Calculated properties

Formula; Symmetry; Case; experiment; Functional; Theoretical bandgap [eV]
Cu₃AsS₄; Pmc2₁; -; Cu3AsS4 (Pmn21): band gap = 1.24 eV; hybrid DFT (HSE06); 0.0
Hf₅Se₄; I4/m; -; -; DFT (r2SCAN); 0.0
Ni₄IrNb; F4̄3m; -; -; DFT-PBEsol; 0.0
BaCu2GeS4; P3121; on the r2SCAN structure; band gap = 2.47 eV (powder); mBJ; 1.7
Co₄CeB; P6/mmm; -; -; DFT (r2SCAN); 0.0
ScSbO₄; C2/m; -; -; hybrid DFT (HSE06); 4.7
Tl2MnCl2Br4; I4/mmm; (101) surface, 5.7 Å film; -; DFT (r2SCAN); 0.9
Y₄CdSe₇; Cm; -; -; evGW0@PBEsol; 1.7
CdCaCs₂Sb₂; P4̄m2; -; -; hybrid DFT (HSE06); 1.2
IrFe₃Ca₂Ge₄; P1; -; -; DFT (r2SCAN); 0.0
CrB-type MnB; -; +1.6% biaxial strain in the (010) plane; unstrained MnB (Pnma): band gap = 0 eV (a metal, no gap); HISS; 0.0
ZnBa₂O₃; Immm; -; -; DFT (LDA); 0.7
PtHfS₂Se₂; C2/m; -; -; GW (G0W0 from HSE06); 1.4
CoSc₂Mg₂; I4/mmm; at 2 GPa; -; PBEsol+DMFT; 0.0
U₂Na₂O₇; C2/m; -; -; r2SCAN+rVV10; 2.0
Zn₃Rh₂Mg; P2₁/m; -; -; AM05; 0.0